{"formula": "Sr6Co5O15 (2H-BaNiO3 related, R32, R32, hexagonal axes, 78 atoms per cell)", "source": "lab-measured", "volume of the unit cell": "968 Å³, or 12.41 Å³ per atom"}
{"formula": "Ga3RuTm (Pm-3m, Z = 3)", "source": "lab-measured", "volume of the unit cell": "256.3 Å³, or 17.09 Å³ per atom"}
{"formula": "LiH4C3O5S (P-1, Z = 2, 295 K, diffraction)", "source": "lab-measured", "volume of the unit cell": "282.2 Å³, or 10.08 Å³ per atom"}
{"formula": "MnB2 (P6/mmm, Z = 1, diffraction)", "source": "lab-measured", "volume of the unit cell": "23.76 Å³, or 7.92 Å³ per atom"}
{"formula": "Er2RuIn (P4/mmm, Z = 1, polycrystal, powder X-ray diffraction)", "source": "lab-measured", "volume of the unit cell": "89.18 Å³, or 22.30 Å³ per atom"}
{"formula": "K3Sb (DO18, P63/mmc, Z = 2)", "source": "lab-measured", "volume of the unit cell": "338.4 Å³, or 42.30 Å³ per atom"}
{"formula": "LiBPt3 (P-62m, 15 atoms per cell, diffraction)", "source": "lab-measured", "volume of the unit cell": "204.5 Å³, or 13.63 Å³ per atom"}
{"formula": "La2CoO4 (Cmce, Z = 4, diffraction)", "source": "lab-measured", "volume of the unit cell": "378.1 Å³, or 13.50 Å³ per atom"}